Calculated properties

Task: estimate the r²SCAN result for Gd3ZnAlS7 (space group P63).
Answer: ΔE_hull 41 meV per atom, cohesive energy 5.03 eV atom⁻¹ and mass density 5.09 g/cm^3

Q: What does HSE give for Mg2Pb2S3Se (space group R3m)?
A: The softest optical mode frequency at q = 0 (negative if unstable) is -26.30 cm-1.

Task: estimate the HSE result for TaTi3Si4C8 (space group R3m) (pressurized to 2 GPa).
Answer: cell volume per atom 11.7 Å³ per atom

Task: estimate the r2SCAN+D3(BJ)-ATM result for BaCdLa2O5 (space group Immm).
Answer: softest optical mode frequency at q = 0 (negative if unstable) -150.5 cm-1, mean electronic dielectric constant ε∞ 4.383 and orientationally averaged refractive index in the long-wavelength limit 2.094

Task: estimate the r2SCAN+U result for CuCdGe2O6 (space group C2/c).
Answer: average QTAIM atomic volume of Cu 11.3 Å³, average QTAIM atomic volume of Cd 14.1 Å³, average QTAIM atomic volume of Ge 7.9 Å³ and average QTAIM atomic volume of O 14.5 Å³

Task: estimate the r2SCAN+rVV10 with HSE06 band edges result for the MgGeAs2 (001) [I-42d]/PbZrO3 (001) [Pbam] heterointerface.
Answer: valence-band offset (MgGeAs2 minus PbZrO3) 1.86 eV and conduction-band offset (MgGeAs2 minus PbZrO3) -0.16 eV

Task: estimate the r²SCAN result for SrCr5Se8 (space group Cm).
Answer: Sr-4d N(EF) per eV per Sr atom 0.080, Cr-3d N(EF) per eV per Cr atom 0.47 and Se-4p N(EF) per eV per Se atom 0.16

Q: What does r²SCAN give for Y5IrIn4 (space group P4/mmm)?
A: The shear modulus μ is 28.8 GPa, the elastic modulus is 75.9 GPa, the Poisson's ratio (μ) is 0.32, the mass density is 7.23 g/cm^3, the K is 69.6 GPa and the universal anisotropy index A^U is 2.0.

Task: estimate the rVV10 result for PdSe2Br6 (space group P-1) (pressurized to 2 GPa) (remark: without LO-TO splitting).
Answer: highest phonon wavenumber at q = 0 (without LO–TO splitting) 258 cm-1

Q: What does r²SCAN give for Sc4CoPt3 (space group I4/mmm)?
A: The density of states at the Fermi level is 0.50 per eV per atom.

Q: What does HSE give for 8H-SiC?
A: The calculated largest Eg near the Fermi energy is 2.661 eV and the calculated HOMO-LUMO gap is 2.661 eV.
Experiment gives SiC (P63mc) a band gap of 2.8 eV (8-layer polytype, optical).

Q: What does r²SCAN give for LaAu2GaGe (space group P4/nmm)?
A: The electron occupation of the 4p subshell per germanium atom is 3.0 and the DOS-weighted average of E − EF over occupied Ge 4p states is -3.35 eV.